Calculations on Be$_3$Os (No. 139) with DFT (r2SCAN) yield a cell volume per atom of 9.5 Å^3/atom.
Calculations on Cs2HgSn2 (P-42m) with DFT (r2SCAN) yield a cell volume per atom of 60.5 Å^3/atom.
With DFT (PBEsol), we obtain for Ca3Al2Si2 (Immm) a cell volume per atom of 23.8 Å^3/atom. In the lab, Ca3Al2Si2 (Immm) shows a volume of 23.85 Å³/atom (diffraction).
With DFT (r2SCAN), we obtain for SrCN$_2$ (No. 140) a cell volume per atom of 14.0 Å^3/atom. In experiments on SrCN2 (R-3m), the volume is 17.12 Å³/atom (293 K, diffraction).
Calculations on HgIBr (No. 36) with HSE06+D3 yield a cell volume per atom of 34.7 Å^3/atom.
With PET-OMat-S (machine-learned potential), we obtain for ordered Si$_{0.5}$Ge$_{0.25}$Sn$_{0.25}$ (No. 115) (biaxial ε$_∥$ = -1.5%, (001) plane) a cell volume per atom of 24.4 Å^3/atom.
With DFT (r2SCAN), we obtain for GaMg$_2$ (No. 190) a cell volume per atom of 19.7 Å^3/atom. In the lab, it shows a volume of 20.15 Å³/atom (diffraction).
Calculations on TaCsB$_2$O$_6$ (No. 31) with r²SCAN+rVV10 yield a cell volume per atom of 14.4 Å^3/atom. Experimentally, TaCsB2O6 (Pmn21) has a volume of 14.41 Å³/atom (diffraction).
Calculations on AlGa$_3$Fe$_4$O$_{12}$ (No. 6) with r²SCAN+U yield a cell volume per atom of 10.6 Å^3/atom.
Calculations on diaspore-type ScO$_2$H with r²SCAN+rVV10 yield a cell volume per atom of 9.8 Å^3/atom.
With DFT (r2SCAN), we obtain for Pd5Cd4Si (P4/mmm) a cell volume per atom of 16.3 Å^3/atom.
With hybrid DFT (HSE06), we obtain for VO (Pmmn) a cell volume per atom of 9.8 Å^3/atom. Experiment gives VO (Fm-3m) a volume of 8.57 Å³/atom (diffraction).
With SevenNet-l3i5+D3(BJ) (machine-learned potential), we obtain for PtRb$_2$C$_2$ (No. 164) a cell volume per atom of 26.1 Å^3/atom. When it is measured, the volume is 26.08 Å³/atom (diffraction).
Calculations on B2 NiBe with MS2 yield a cell volume per atom of 8.6 Å^3/atom.
With DFT (PBEsol), we obtain for BiLa$_4$Sb$_3$ (No. 221) a cell volume per atom of 33.9 Å^3/atom.
With r²SCAN+rVV10, we obtain for BiTeF (No. 186) a cell volume per atom of 26.9 Å^3/atom.
Calculations on ordered Ga$_{0.5}$Al$_{0.5}$As (No. 156) (+1.2% uniaxial strain parallel to [0001]) with DFT (PBEsol) yield a cell volume per atom of 23.2 Å^3/atom.
Calculations on Nb$_2$GeC MAX phase with DFT (r2SCAN) yield a cell volume per atom of 14.3 Å^3/atom.
Calculations on ZnTe (No. 216) with DFT-LDA yield a cell volume per atom of 27.1 Å^3/atom. Measurements on it find a volume of 28.22 Å³/atom (diffraction).
With DFT-LDA, we obtain for rock-salt RbF (No. 225) a cell volume per atom of 20.4 Å^3/atom. When it is measured, the volume is 22.43 Å³/atom (diffraction).
Calculations on Cs$_2$SeCl$_6$ (No. 225) with r²SCAN+rVV10 yield a cell volume per atom of 29.5 Å^3/atom. Measurements on Cs2SeCl6 (Fm-3m) find a volume of 30.00 Å³/atom (diffraction).
Calculations on Al$_3$Cu (No. 139) with DFT (PBE) yield a cell volume per atom of 15.2 Å^3/atom.
With DFT (r2SCAN), we obtain for YLa$_3$I$_2$O$_{12}$Cl$_2$ (No. 18) a cell volume per atom of 15.7 Å^3/atom.
With r²SCAN+rVV10, we obtain for TlAuSe2 (P21/c) a cell volume per atom of 26.9 Å^3/atom.
With DFT (r2SCAN), we obtain for LiMn2C2 (I4/mmm) a cell volume per atom of 11.7 Å^3/atom.
Calculations on InF$_3$ (No. 164) (pressurized to 12 GPa) with DFT-LDA yield a cell volume per atom of 11.4 Å^3/atom. Experiment gives InF3 (R-3c) at ambient pressure a volume of 15.19 Å³/atom (diffraction).
With GFN1-xTB (tight binding), we obtain for C (No. 166) (biaxial ε$_∥$ = -3%, (0001) plane) a cell volume per atom of 8.1 Å^3/atom. Measurements on unstrained C (Fd-3m) find a volume of 5.67 Å³/atom (diffraction).
Calculations on Cu$_4$KP$_2$ (No. 166) with r²SCAN+rVV10 yield a cell volume per atom of 16.2 Å^3/atom.
Calculations on B1 RbCl with DFT (PBEsol) yield a cell volume per atom of 35.1 Å^3/atom. Experimentally, RbCl (Fm-3m) has a volume of 35.60 Å³/atom (diffraction).
Calculations on ilmenite NaSbO$_3$ (No. 148) with PET-OMAD-S (machine-learned potential) yield a cell volume per atom of 13.2 Å^3/atom. Experiment gives it a volume of 12.92 Å³/atom (diffraction).
Calculations on Co$_2$Rb$_2$O$_5$ (No. 166) with r²SCAN+U yield a cell volume per atom of 17.1 Å^3/atom.
Calculations on Ge$_4$OS$_3$ (No. 6) with rev-vdW-DF2 yield a cell volume per atom of 19.8 Å^3/atom.